First-principles data

Ni1 Pt4 Si3 Sr2 (space group P-4m2), neutral platinum on the silicon site (4-fold site), 30-atom supercell by r²SCAN -> average outward relaxation of the first-neighbor shell around the defect 0.214 Å, maximum host-atom displacement 0.235 Å
zinc rhodium oxide (space group Fd-3m) by r2SCAN, at 300 K with vibrations -> r2SCAN volume at 300 K including vibrational effects 11.15 Å³ per atom [measured: volume 11.12 Å³/atom (diffraction)]
Ca2 La1 Nb1 O6 (space group C2/m) by r2SCANh -> calculated energy band gap 4.3 eV
VW4Se10 (space group R3m), at 600 K by r2SCAN+rVV10 -> phononic part of the thermal conductivity 18 W/m·K, isotopically pure lattice thermal conductivity 19 W/m·K, lattice thermal conductivity κL for 100 nm grains 9.8 W/m·K, lattice contribution to the thermal diffusivity 9.0 mm²/s, isochoric volumetric heat capacity 1.97 MJ/(m³ K), heat-capacity-weighted anharmonic phonon linewidth as a percentage of frequency 0.75